| Element | First ionization potential (eV) |
|---|---|
| Tc | 7.12 |
| Ru | 7.36 |
| Rh | 7.46 |
| Pd | 8.34 |